Simulation summary

Calculations on FeGa$_{3}$ [No. 136] with r²SCAN (remark: without LO-TO splitting) yield a highest zone-center phonon frequency of 346 cm-1. In the lab, it shows a highest zone-centre phonon of 331.8 cm⁻¹ (tetragonal, single crystal, 100 K, polarised micro-Raman).

With r²SCAN, we obtain for Zr$_{2}$ZnAl$_{2}$ [No. 12] a volume of 18.5 Å³/atom.

Calculations on RbLiTiSe$_{3}$ [No. 15] with HSE yield a theoretical band gap of 1.58 eV.

Calculations on TiMoAl$_{4}$ [No. 38] with r²SCAN yield a volume of 15.3 Å³/atom.

Calculations on AgCuNp2O8 [P-1] with r²SCAN shifted to the HSE06 gap yield an onset of direct absorption at 10 per μm of 1.98 eV, a direct absorption at 589 nm of 37 per μm and an efficiency of an ideal solar cell 0.5 μm thick by direct absorption of 21.0 %.

With r²SCAN + SOC, we obtain for free carriers (electrons) in ZrSe$_{2}$ [No. 186] (remark: The undoped crystal's own electrons and holes change the coefficient by 10 μV/K or more up to 10¹⁸ per cm³ at 600 K and up to 10¹⁹ at 900 K, and the second set's often at heavier doping and lower temperature too. Those values hang on the gap, and on giving electrons and holes the same relaxation time. r2SCAN usually makes a gap too narrow. HSE06 gives these bands a gap of 0.92 eV) a Seebeck coefficient at 900 K (doping 1e+19 per cm³) of -303 μV/K, a Seebeck coefficient at 900 K (doping 1e+20 per cm³) of -364 μV/K and a Seebeck coefficient at 900 K (doping 1e+21 per cm³) of -174 μV/K.

With r²SCAN+rVV10, we obtain for AuSbF2 [P1] a net magnetic moment of 0.00 μB/atom.

Calculations on HfMn$_{3}$(10$\bar{1}$0) [No. 156] with r²SCAN yield a surface energy of 1.97 J/m2.

With r²SCAN, we obtain for type-II clathrate Ge(100) (terminated by 2 Ge, with 4 Ge beneath) an outer atoms move out from slab middle (Ge) of -0.54 Å.

With r²SCAN, we obtain for Y$_{3}$PtAg$_{2}$In$_{3}$ [No. 189] an absorption of a small sphere in water (400 to 700 nm) of 18 μm²/μm³ and an absorption of a small sphere in water (700 to 1350 nm) of 6.0 μm²/μm³.

Calculations on Ba2MgPtAu [P4/nmm] with r²SCAN yield a resistivity times mean free path along worst axis of 72.2 ×10⁻¹⁶ Ω m².

With r²SCAN, we obtain for Tl2Zn(SO4)2·6H2O [P21/c] an elastic constant (C46) of 0.4 GPa.

With r²SCAN, we obtain for amorphous Fe–Co–Zr (52 at.% Fe, 28 at.% Co and 20 at.% Zr) (remark: a learned potential made the glass; some cells are partly ordered) a density of 7.71 g/cm³.

Calculations on AuBi$_{2}$As [No. 160] with r²SCAN+rVV10 yield a width of hyperbolic range of 0.00 eV and a mean interband ε2 from 800 to 2500 nm of 86.

With r²SCAN, we obtain for Ge$_{2}$SeS(110) [No. 26] a surface energy of 0.26 J/m2.

Calculations on CdSb2 [Pna21] with r²SCAN and r²SCAN+rVV10 yield a refractive indices for light polarised (along a) of 3.395, a refractive indices for light polarised (along b) of 3.486 and a refractive indices for light polarised (along c) of 3.532.

With r²SCAN+rVV10, we obtain for Sb2Si3O9 [P63/m] a vibrational free energy (50 K) of 87 meV/atom, a vibrational free energy (100 K) of 86 meV/atom, a vibrational free energy (200 K) of 77 meV/atom, a vibrational free energy (298 K) of 62 meV/atom, a vibrational free energy (600 K) of -16 meV/atom and a vibrational free energy (1000 K) of -171 meV/atom.

With r²SCAN+rVV10, we obtain for Zn$_{2}$TeSe [No. 115] a volume of 25.2 Å³/atom.

Calculations on Tl$_{4}$Ac$_{3}$ScS$_{8}$ [No. 166] with r²SCAN+rVV10 yield a field gradient Vzz (Sc) of 0.31 ×10²¹ V/m², a field gradient's asymmetry (Sc) of 0.00, a quadrupole coupling size (Sc) of 1.66 MHz, a highest NQR line (Sc) of 0.355 MHz, a field gradient Vzz (Ac) of 19.6 ×10²¹ V/m² and a field gradient's asymmetry (Ac) of 0.43.

With r²SCAN+rVV10, we obtain for Cr$_{2}$S$_{3}$Se [No. 156] (+1% biaxial strain in the (0001) plane) an energy relative to the unstrained cell of 2.540 meV/atom and a mean in-plane stress, positive in tension of 2.405 GPa.

Calculations on Ca$_{3}$ZnP [No. 62] with r²SCAN+rVV10 yield a mean Bader basin volume (Ca) of 16.4 Å³, a mean Bader basin volume (Zn) of 47.1 Å³ and a mean Bader basin volume (P) of 41.4 Å³.

With r²SCAN, we obtain for SiO$_{2}$ [No. 63] an electron density of states mass of 0.62 m_e, an effective density of conduction states at 300 K of 1.2e+19 per cm³, a distance to the next conduction band of 2.04 eV, a hole mass of 1.8 m_e, a hole density of states mass of 5.6 m_e and an effective density of valence states at 300 K of 3.3e+20 per cm³.

Calculations on LiRuF$_{6}$ [No. 148] with r²SCAN yield a distance to the next valence band of its spin of 0.06 eV.

With r²SCAN + SOC, we obtain for free carriers (electrons) in Ga$_{2}$SiS [No. 122] a Seebeck coefficient at 300 K (doping 1e+18 per cm³) of -515 μV/K, a Seebeck coefficient at 300 K (doping 1e+19 per cm³) of -324 μV/K, a Seebeck coefficient at 300 K (doping 1e+20 per cm³) of -161 μV/K and a Seebeck coefficient at 300 K (doping 1e+21 per cm³) of -53 μV/K.

Calculations on Er2SiO4S [Cmce] with HSE yield an electronic permittivity of 3.96, a refractive index of 1.99, a birefringence of 0.074, a reflectance below the gap of 0.109 and an electronic polarisability of 13.1 Å³ per formula unit.

With r²SCAN, we obtain for Ba2Ca7 [P-62m] a mean Bader charge (Ba) of 0.28 e and a mean Bader charge (Ca) of -0.08 e.

Calculations on HfPtZn2 [Cmcm] with r²SCAN yield a permittivity at 633 nm (ε1) of -6.1 and a permittivity at 633 nm (ε2) of 22.

Calculations on Mg3Sb2 [P-3m1] (on the r2SCAN+rVV10 structure) with G0W0 from r²SCAN yield a theoretical least direct gap of 2.10 eV.

Calculations on a random substitutional alloy of Sr(Ru$_{0.75}$Sb$_{0.25}$)$_{2}$O$_{6}$ [No. 162] with r²SCAN yield a mean nearest neighbour distances (Ru–O) of 1.95 Å and a mean nearest neighbour distances (Sb–O) of 1.99 Å.

With GGA-PBEsol, we obtain for In5P3S3 [Pmm2] a mean electron effective mass of 0.11 m_e.

With r²SCAN+rVV10, we obtain for Hf12PdZn4Bi2 [Cmmm] a volume of 21.1 Å³/atom.

Calculations on EuBi$_{2}$ [No. 63] with r²SCAN+U yield a mean spins with what they induce (Eu) of 7.03 μB.